We ran r²SCAN+rVV10 on a 2D slab of NbWS2Se2 in Pm, monoclinic (2 ML) and found that its cleavage energy is 0.41 J/m2.
When Mg_In (site 2 of 2) in In2GaN3 in P3m1, trigonal (25% Mg doping) is calculated with r²SCAN+rVV10 (remark: doubtful: the moment doesn't fit the electron count, so bands are partly filled on this k-mesh), the net spin moment of the cell is 0.804 μB and the largest spin moment on one atom is 0.594 μB.
When fcc Hf is calculated with PET-OMAD-S (machine-learned potential), the volume is 21.6 Å³/atom. In experiments on Hf (P63/mmc), the volume is 22.38 Å³/atom (diffraction).
We ran DFT-PBE on KNO3 in R3m and found that its volume is 16.6 Å³/atom. Experimentally, it has a volume of 15.92 Å³/atom (diffraction).
When ordered Cd0.5Zn0.5TiO3 in R3, rhombohedral is calculated with DFT-r2SCAN, the density is 5.66 g/cm³, the energy above competing phases is 48 meV/atom and the cohesive energy is 5.45 eV/atom.
When Cs2AgCl4 in I4/mmm, tetragonal is calculated with r²SCAN, for the best-conducting or the mean polarisation, the energy of the lowest plasmon for the best-conducting or the mean polarisation is 1.53 eV.
We ran r²SCAN with independent particles and HSE06's gap on KVMoO6 in Cc, monoclinic (gap: HSE06, wavelength: 589, thickness: 500) and found that its electronic permittivity by independent particles is 4.65.
When Cu3Au-type PtCu3 (at a pressure of 1.5 GPa) is calculated with DFT-PBE (remark: doubtful), the density of states within about 0.2 eV of the Fermi level is 0.443 states/eV per atom and the mean Fermi velocity is 5.332 10⁵ m/s.